{"formula": "Cu₂Hg₀.₇₅Mn₀.₂₅SiS₄", "sg": "Pmn2₁, orthorhombic", "case": "randomly substituted solid solution", "xc": "r2SCAN", "mean first-shell distance R for Hg–S pairs [Å]": 2.57, "mean first-shell distance R for Mn–S pairs [Å]": 2.44}
{"formula": "CuGaO₂", "sg": "Pna2₁, orthorhombic", "case": "-2.4% biaxial strain in the (010) plane", "xc": "r2SCAN", "average volume per atom [Å³/atom]": 11.6, "measured": "unstrained CuGaO2 (Pna21): volume = 11.90 Å³/atom (293 K, diffraction)"}
{"formula": "ZrCrAs₂", "sg": "P3̄m1, trigonal", "xc": "r2SCAN", "reflectance at a wavelength of 450 nm [%]": 44, "reflectance at a wavelength of 550 nm [%]": 39, "reflectance at a wavelength of 633 nm [%]": 43, "reflectance at a wavelength of 650 nm [%]": 46}
{"formula": "Mn₃CoNi₂", "sg": "P4/mmm, tetragonal", "xc": "HSE06", "calculated bandgap [eV]": 0.00}